Simulation summary

When ScZnAlO4 (space group R3m) is calculated with PBEsol, the static εr is 22.8. When hexagonal Zr6NiSn2 (space group P-62m, hexagonal) is calculated with r²SCAN, the shear modulus is 56.4 GPa and the Young's modulus E is 146 GPa. When O3-type NaCrO2 is calculated with r²SCAN, the crystallographic density Dx is 4.39 g/cm^3 and the E_coh is 4.85 eV atom⁻¹. In the lab, unstrained AlAs (F-43m) shows a band gap of 2.15 eV (300 K). When AlAs (-3.6% axial strain in the [110] direction) is calculated with GW (G0W0 from PBEsol), the calculated energy band gap is 1.64 eV. We ran r²SCAN on cubic Ti3CrC4 (space group Pm-3m, cubic) (non-spin-polarized) and found that its shear modulus is 193 GPa and its Young's modulus E is 469 GPa. When orthorhombic K2CuSb (space group Cmcm, orthorhombic) is calculated with HSE06, the calculated smallest direct band-gap energy Eg,dir is 1.97 eV, the crystallographic density Dx is 3.30 g/cm^3 and the decomposition energy (negative if stable) is -34 meV atom⁻¹. We ran r²SCAN on cubic LiTiFeH6 (space group F-43m, cubic) and found that its highest magnetic moment on any atom is 0.70 μB, its spontaneous magnetization is 0.20 T and its energy of the lowest non-ferromagnetic order relative to the ferromagnetic state is 60 meV per magnetic atom. We ran r2SCAN+rVV10 on trigonal CsCrF3 (space group P3_121, trigonal) and found that its net magnetic moment μ is 0.80 μB/atom. We ran VASP (PBEsol with hybrid band edges) on GaSb doped to 10^19.95 cm⁻³ with zinc, grown at 625 °C in 10^−3 bar of hydrogen with the anion chemical potential a fraction 1 of the way from the anion-poor to the anion-rich limit, and subsequently annealed at 500 °C (remark: in holes, at the solubility limit) and found that its log10 doping limit (cm⁻³) is 20.43. We ran r²SCAN on cubic NiSi2 (space group Fm-3m, cubic) (at 20 GPa) and found that its λ is 0.233 and its conduction-electron mean free path at 300 K is 17.35 nm. In the lab, TiTc (Pm-3m) shows a volume of 15.04 Å³/atom (diffraction). We ran r²SCAN on CsCl-type TiTc and found that its atomic volume is 14.8 Å3/atom. We ran PBE on CaIn2As2 (space group P63/mmc) and found that its net magnetic moment μ is 0.00 μB/atom. We ran r²SCAN on rhombohedral RbLaI2Br2 (space group R-3m, rhombohedral) and found that its crystallographic density Dx is 4.17 g/cm^3, its decomposition energy (negative if stable) is 69 meV atom⁻¹ and its E_coh is 3.59 eV atom⁻¹. We ran r²SCAN on SrSiOS2 (space group P21/c) and found that its crystallographic density Dx is 2.72 g/cm^3, its decomposition energy (negative if stable) is 31 meV atom⁻¹ and its E_coh is 5.19 eV atom⁻¹. We ran PET-OMat-S (machine-learned potential) on tetragonal TiMoAl2 (space group I4/mmm, tetragonal) and found that its formation energy per atom is -0.31 eV atom⁻¹. We ran r²SCAN on cubic Cr5BS8 (space group F-43m, cubic) and found that its crystallographic density Dx is 3.75 g/cm^3, its decomposition energy (negative if stable) is 141 meV atom⁻¹ and its E_coh is 4.21 eV atom⁻¹. We ran r2SCAN+rVV10 on tetragonal ordered TlI0.5Cl0.5 (space group P4/mmm, tetragonal) and found that its atomic volume is 31.8 Å3/atom. We ran vdW-DF on rhombohedral ZnSiN2 (space group R3m, rhombohedral) ((0001) biaxial strain, ε = +0.75%) and found that its directionally averaged hole effective mass (harmonic mean) is 0.543 m_e, its E(ε) − E(0) is 1.326 meV atom⁻¹ and its average in-plane normal stress (+ tensile, − compressive) is 2.389 GPa. When vacancy-ordered double perovskite Cs2TeCl6 ((001) biaxial strain, ε = +2%) is calculated with r²SCAN, the effective mass of electrons is 0.70 m_e. We ran r²SCAN on ZrCuGeP (space group P4/nmm) and found that its formation energy per atom is -0.76 eV atom⁻¹. When a sheet of Sn3ZnO4 (space group Pmm2) (2 layers) is calculated with r2SCAN+D3(BJ)-ATM, the cleaving energy is 0.37 J/m². When orthorhombic Sc3Ti3Al2Ge2 (space group Pmm2, orthorhombic) is calculated with PBE, the formation energy per atom is -0.57 eV atom⁻¹. Experimentally, LiMnO2 (orthorhombic, Pmmn) has a density of 4.2 g/cm³. When monoclinic LiMnO2 (space group P2_1/c, monoclinic) is calculated with r2SCAN+U+rVV10, the crystallographic density Dx is 4.30 g/cm^3. When NbVB2 (space group Amm2) is calculated with r²SCAN, the formation energy per atom is -0.83 eV atom⁻¹.